First-principles data

Formula, Symmetry, System, Theory, Result, lab value
NbMo5, P4/mmm, -, GGA-PBEsol, C33 468.4 GPa; C44 98.68 GPa; polarization-averaged intraband plasma energy 7.802 eV; basal-plane Drude plasma energy ħω_p 7.934 eV; c-axis Drude plasma frequency 7.533 eV; ⟨ρλ⟩ (orientational average) 7.024 10⁻¹⁶ Ω m², -
Nb4Ru, R-3m, -, HISS, "C33 254.1 GPa; C44 103.2 GPa; largest normal-mode wavenumber at the simulation cell's Brillouin-zone center 263.9 cm-1; VRH Poisson's ratio 0.351; polycrystalline longitudinal elastic wave velocity v_l 5.861 km s⁻¹; speed of sound (shear waves, polycrystal) 2.810 km s⁻¹", -
ZrWSe4, R3m, superlattice with 1/1 periodicity, optB88-vdW, C33 43.34 GPa; C44 9.21 GPa; VRH Poisson's ratio 0.284, -
α-molybdenum disilicide, I4/mmm, -, r2SCAN+D4, C33 555 GPa; C44 218 GPa; C66 210 GPa, "C33 514 GPa (C11b, single crystal, 0 K values), C44 204.2 GPa, C66 200 GPa (C11b, single crystal, 0 K values)"
Ba2BN2I, R-3m, -, GGA-PBEsol, "C33 57.30 GPa; C44 5.84 GPa; VRH Poisson's ratio 0.382; polycrystalline longitudinal elastic wave velocity v_l 3.426 km s⁻¹; speed of sound (shear waves, polycrystal) 1.497 km s⁻¹; Θ_D (elastic) 169.4 K", -
Li3CuCl4, I-42m, -, r²SCAN, "C33 37.94 GPa; C44 14.36 GPa; VRH Poisson's ratio 0.360; polycrystalline longitudinal elastic wave velocity v_l 4.318 km s⁻¹; speed of sound (shear waves, polycrystal) 2.020 km s⁻¹; Θ_D (elastic) 249.3 K", -
rutile-type manganese(II) fluoride, -, -, BLYP, C33 147 GPa; C44 25.8 GPa; C66 59.8 GPa, "C33 167.6 GPa (rutile, single crystal, resonance frequency), C44 30 GPa (rutile, single crystal, ultrasonic light diffraction), C66 72.08 GPa (rutile, single crystal, 300 K, ultrasonic velocity)"
LiI, Fm-3m, -, optB88-vdW, C33 38.4 GPa; C44 15.5 GPa; C66 15.5 GPa, "C44 13.5 GPa (single crystal, 298 K)"
Mg3CdN2O, P4/mmm, -, HSE, "C33 325.8 GPa; C44 34.34 GPa; VRH Poisson's ratio 0.288; polycrystalline longitudinal elastic wave velocity v_l 6.700 km s⁻¹; speed of sound (shear waves, polycrystal) 3.655 km s⁻¹; Θ_D (elastic) 532.8 K", -
CdSiP2, I-42d, -, B3LYP, C33 105 GPa; C44 58.6 GPa; C66 54.7 GPa, -
Zn4SSeTe2, I-42m, -, GGA-PBEsol, "C33 81.03 GPa; C44 35.73 GPa; largest normal-mode wavenumber at the simulation cell's Brillouin-zone center 278.9 cm-1; VRH Poisson's ratio 0.302; polycrystalline longitudinal elastic wave velocity v_l 4.199 km s⁻¹; speed of sound (shear waves, polycrystal) 2.237 km s⁻¹", -
MgCoNi2C, P4/mmm, -, GGA-PBEsol, "C33 434.9 GPa; C44 82.32 GPa; VRH Poisson's ratio 0.303; polycrystalline longitudinal elastic wave velocity v_l 6.973 km s⁻¹; speed of sound (shear waves, polycrystal) 3.707 km s⁻¹; Θ_D (elastic) 561.7 K", -